Computed values

Crystal & Symmetry & Case & measured & Theory & Remark & Result \\
\hline
scheelite-type lanthanum arsenate & - & - & - & HSE06+BSE & doubtful & electron–hole binding energy of the lowest direct excitonic state 0.737 eV; energy of the first bright exciton 5.617 eV; BSE refractive index at 589 nm 1.952 \\
magnesium hexafluorostannate & Fm-3m, No. 225 & under an applied pressure of 4 GPa & - & HSE06+BSE & - & electron–hole binding energy of the lowest direct excitonic state 2.601 eV; energy of the first bright exciton 6.020 eV; BSE refractive index at 589 nm 1.429 \\
BaMg2As2O8 & R-3, No. 148 & under an applied pressure of 1.5 GPa & - & HSE06+BSE & - & electron–hole binding energy of the lowest direct excitonic state 0.856 eV; BSE refractive index at 589 nm 1.831 \\
CsRb2CdF5 & Immm & - & - & HSE06+BSE & - & electron–hole binding energy of the lowest direct excitonic state 1.495 eV; energy of the first bright exciton 5.483 eV; strong-absorption edge at α = 10 × 10⁴ cm⁻¹ 5.357 eV; power reflection coefficient at 589 nm 4.383 %; refractive index at 589 nm 1.530 \\
Mg2LaNbO6 & R3, No. 146 & - & - & HSE06+BSE & doubtful & electron–hole binding energy of the lowest direct excitonic state 0.997 eV; energy of the first bright exciton 4.278 eV; BSE refractive index at 589 nm 2.157 \\
KNa2SbO4 & I-42m, No. 121 & - & - & HSE06+BSE & - & electron–hole binding energy of the lowest direct excitonic state 1.470 eV; energy of the first bright exciton 3.563 eV; BSE refractive index at 589 nm 1.847 \\
CdBi2O4 & C2/m, No. 12 & - & - & HSE06+BSE & - & electron–hole binding energy of the lowest direct excitonic state 0.306 eV; BSE refractive index at 589 nm 2.618 \\
BeLi2F4 & I-42m, No. 121 & - & BeLi2F4 (rhombohedral, R-3): refractive index = 1.3 & HSE06+BSE & - & electron–hole binding energy of the lowest direct excitonic state 2.029 eV; energy of the first bright exciton 8.369 eV; BSE refractive index at 589 nm 1.419 \\
scheelite-type barium tungstate & - & - & refractive index = 1.84 & HSE06+BSE & - & electron–hole binding energy of the lowest direct excitonic state 2.055 eV; energy of the first bright exciton 4.655 eV; BSE refractive index at 589 nm 1.924 \\
Sn2H2Cl4 & P2_1/c, No. 14 & - & - & HSE06+BSE & - & electron–hole binding energy of the lowest direct excitonic state 0.976 eV; energy of the first bright exciton 3.434 eV; BSE refractive index at 589 nm 2.118 \\
SnSe2O6 & P2_1/c, No. 14 & - & - & HSE06+BSE & - & electron–hole binding energy of the lowest direct excitonic state 0.864 eV; energy of the first bright exciton 4.489 eV; BSE refractive index at 589 nm 1.948 \\
SrNa2S2 & I4/mmm, No. 139 & fixed SrAg2S2 cell & - & HSE06+BSE & - & electron–hole binding energy of the lowest direct excitonic state 0.437 eV; BSE refractive index at 589 nm 2.415 \\
C5H8F4N2O & C2/c & at 1 GPa & - & HSE06+BSE & - & electron–hole binding energy of the lowest direct excitonic state 3.054 eV; BSE refractive index at 589 nm 1.642 \\
HSF & P2_12_12_1, No. 19 & - & - & HSE06+BSE & - & electron–hole binding energy of the lowest direct excitonic state 1.063 eV; energy of the first bright exciton 2.643 eV; BSE refractive index at 589 nm 2.292 \\
InGaCl6 & C2, No. 5 & - & - & HSE06+BSE & - & electron–hole binding energy of the lowest direct excitonic state 1.585 eV; energy of the first bright exciton 4.208 eV; strong-absorption edge at α = 10 × 10⁴ cm⁻¹ 4.097 eV; power reflection coefficient at 589 nm 10.35 %; refractive index at 589 nm 1.948 \\
tetragonal zircon bismuth vanadate & I4_1/amd, No. 141 & -0.8% biaxial strain parallel to (100) & unstrained BiVO4 (phase not stated): refractive index = 2.45 (single crystal, at 670 nm, mean refractive index) & HSE06+BSE & - & electron–hole binding energy of the lowest direct excitonic state 0.483 eV; energy of the first bright exciton 3.340 eV; BSE refractive index at 589 nm 2.448 \\